DFT results

Crystal; Symmetry; Functional; Result; measured
hafnium vanadium antimonide Hf5VSb2; I4/mcm, tetragonal; DFT (r2SCAN); "shear modulus of elasticity 59 GPa; tensile modulus 151 GPa"; -
zirconium beryllium germanide ZrBeGe; P63/mmc, hexagonal; DFT (r2SCAN); "shear modulus of elasticity 112 GPa; tensile modulus 263 GPa"; -
honeycomb IrNa2O3; -; DFT (r2SCAN); "shear modulus of elasticity 54.2 GPa; tensile modulus 139 GPa; ν 0.29; mass density 7.03 g/cm3; bulk modulus −V(∂P/∂V) 105 GPa; universal elastic anisotropy index 0.46"; bulk modulus 89.9 GPa (single crystal, high-pressure single-crystal X-ray diffraction)
intermetallic Hf3TaMn3Fe5; P3m1, trigonal; DFT (r2SCAN); "shear modulus of elasticity 88 GPa; tensile modulus 218 GPa"; -